Within r2SCAN+rVV10, palladous nitrate [P2_1/c] is found to have a volume per atom of 11.7 Å3/atom.
Sr2CaWO6 [I4/m] was studied in HSE06, where its volume per atom equals 13.8 Å3/atom. In the lab, Sr2CaWO6 (P21/c) shows a volume of 13.84 Å³/atom (293 K, diffraction).
MgIr4Al3 [I4/mmm] was studied in r²SCAN, where its ΔEf equals -0.95 eV per atom.
WS2 with 34% WSe2, doped with 10^20.7 cm⁻³ Nb, grown at 1100 °C with anion share 0.72 was studied in VASP (PBEsol with hybrid band edges), where its log₁₀ of the hole density in cm⁻³ equals 20.70, its log₁₀ of the solubility C_sol in cm⁻³ equals 20.60 and its supersaturation expressed as a chemical potential difference equals 0.0652 eV.
Fe3Zn [Pm-3m] (double counting: fixed, kelvin: 600) was studied in PBEsol+DMFT at 600 K with a fixed double counting, paramagnetic, where its DMFT-calculated electronic gap of the paramagnet equals 0.0 eV, its largest long-lived local moment along one axis in paramagnetic DMFT equals 1.8 Bohr magnetons and its largest single-axis instantaneous local moment from dynamical mean-field theory equals 2.35 Bohr magnetons.
Sr in 10 nm of Ga19In17N36 was studied in VASP (HSE06 on PBE+U geometries), where its level position in the gap, Et − E_VBM equals 0.7932 eV, its barrier to non-radiative electron capture equals 0.0872 eV, its log10 of the Shockley–Read–Hall lifetime equals -8.99 s and its internal quantum efficiency at 1000 A/cm² equals 5.03 %.
Within PBEsol, PdIn [Pm-3m] is found to have a ρ(300 K) of 12.5 μΩ·cm.
B2NP [I-42d] (+1.5% biaxial strain in the (110) plane, other dimensions held) was studied in SevenNet-0 (machine-learned potential), where its strain-induced change in total energy equals 4.518 meV atom⁻¹ and its average in-plane stress (tensile positive) equals 5.566 GPa.
Ti3VNi4Sn4 [P-43m] (double counting: fixed, kelvin: 600) was studied in PBEsol+DMFT at 600 K with a fixed double counting, where its magnetic-ion share of the DMFT DOS at the gap edge where that share is smaller (0 if gapless or if a wide band sets the gap) equals 0.0 %.
Within HSE06, PaSn2O4Cl [P4/mmm] is found to have a calculated band gap of 2.14 eV.
KRu2Ge2 [Fddd] was studied in r²SCAN, where its density ρ equals 6.09 g/cc, its E_hull (compound itself excluded from the hull) equals 84 meV atom⁻¹, its cohesive energy (E_coh) equals 4.38 eV per atom and its electronic density of states at the Fermi level N(EF) equals 0.45 per eV per atom.
Hf3RhIr2Al3 [P-62m] was studied in r²SCAN, where its density ρ equals 12.05 g/cc, its cohesive energy (E_coh) equals 6.49 eV per atom and its electronic density of states at the Fermi level N(EF) equals 0.447 per eV per atom.